Values from experiment

[experimental] Sc2SiB2Ir5 (P4/mbm, Z = 2, diffraction): unit-cell volume = 261.3 Å³
[experimental] Ba3In2O6 (I4/mmm, Z = 2, diffraction): unit-cell volume = 381.2 Å³
[experimental] MnCO3 (rhodochrosite, R-3c, hexagonal axes, 30 atoms per cell, X-ray diffraction): unit-cell volume = 308.8 Å³
[experimental] GePt (Pnma, Z = 4, diffraction): unit-cell volume = 129.2 Å³
[experimental] ScB2 (hexagonal, P6/mmm, 3 atoms per cell): unit-cell volume = 30.15 Å³
[experimental] RhSb3 (skutterudite, Im-3, Z = 8, 300 K, powder XRD Rietveld): unit-cell volume = 786 Å³
[experimental] FeH16C4N2Cl4 (Pbca, Z = 4, 92 K, diffraction): unit-cell volume = 1126 Å³
[experimental] Rb2UO4 (K2MgF4 type, I4/mmm, 14 atoms per cell): unit-cell volume = 261.1 Å³
[experimental] YCu3Mn4O12 (cubic perovskite-like, Im-3, Z = 2, X-ray powder diffraction): unit-cell volume = 381.6 Å³
[experimental] Dy (hcp, P63/mmc, 2 atoms per cell): unit-cell volume = 63.06 Å³
[experimental] H11AuC6S3Cl2 (P212121, Z = 4, 173 K, diffraction): unit-cell volume = 1147 Å³
[experimental] ZnSe (zincblende, F-43m, 8 atoms per cell, 298 K): unit-cell volume = 180.6 Å³